1. TiNbMo4 (Cmmm): r2SCAN distance to the convex hull 0.0 meV atom⁻¹, cohesion energy 5.75 eV per atom, density of states at the Fermi energy 0.54 per eV per atom, bare linear specific-heat coefficient γ_b 7.68 mJ/(mol K²), density 9.07 g/cm^3
2. VSn4S6Se4 (P3m1): PBEsol+DMFT Sommerfeld constant 81.63 mJ/(mol K²)
3. Mn3Fe3Co2Ni2 (P4mm): PBEsol+DMFT Sommerfeld constant 118.7 mJ/(mol K²)
4. CaNbVIr2 (I-4m2): r2SCAN distance to the convex hull 67 meV atom⁻¹, cohesion energy 5.98 eV per atom, density of states at the Fermi energy 0.62 per eV per atom, bare linear specific-heat coefficient γ_b 7.25 mJ/(mol K²), density 9.72 g/cm^3, E_coh (SOC) 5.66 eV per atom
5. Y3C2 (P-3m1): r²SCAN+rVV10, harmonic highest frequency in the r²SCAN phonon dispersion 567 1/cm, vib. entropy (298 K, r2SCAN) 128.0 J/(mol K), r2SCAN+vdW most imaginary phonon frequency (negative, or 0 if there are no imaginary modes) 0 1/cm
6. SrLa2Ag3 (P4/mmm): r2SCAN distance to the convex hull 19 meV atom⁻¹, cohesion energy 3.30 eV per atom, density of states at the Fermi energy 0.79 per eV per atom, bare linear specific-heat coefficient γ_b 11.10 mJ/(mol K²), density 6.70 g/cm^3
7. HfPd2Al (P6_3/mmc): PET-OMAD-S (machine-learned potential) directionally averaged linear coefficient of thermal expansion (CTE) at room temperature 8.522 ×10⁻⁶ K⁻¹, Grüneisen parameter at room temperature 1.652, isobaric heat capacity C_p at room temperature 94.96 J/(mol K), standard entropy at 298.15 K 136.48 J/(mol K) [experimental value: HfPd2Al (cubic Heusler, Fm-3m): linear thermal expansion coefficient = 14 10⁻⁶/K (293 to 723 K, high-temperature powder x-ray diffraction)]
8. EuAgIn (Imm2): r2SCAN distance to the convex hull 0.0 meV atom⁻¹, cohesion energy 2.96 eV per atom, density of states at the Fermi energy 0.72 per eV per atom, bare linear specific-heat coefficient γ_b 5.10 mJ/(mol K²), density 7.93 g/cm^3
9. UFeAl2 (Cmcm): r²SCAN, quasi-harmonic to first order, at constant pressure, with the electrons' part, if any r2SCAN-calculated heat capacity Cp at room temperature 93.6 J/(mol K)
10. Nb6Mo5Zn (Immm): r2SCAN distance to the convex hull 43 meV atom⁻¹, cohesion energy 5.78 eV per atom, density of states at the Fermi energy 0.60 per eV per atom, bare linear specific-heat coefficient γ_b 16.9 mJ/(mol K²), density 9.18 g/cm^3
11. Ti4C2PSe (P-6m2): PBEsol+DMFT Sommerfeld constant 8.520 mJ/(mol K²)
12. V2GaC MAX phase, -1% uniaxial strain along [1-100]: PBEsol+DMFT Sommerfeld constant 6.752 mJ/(mol K²)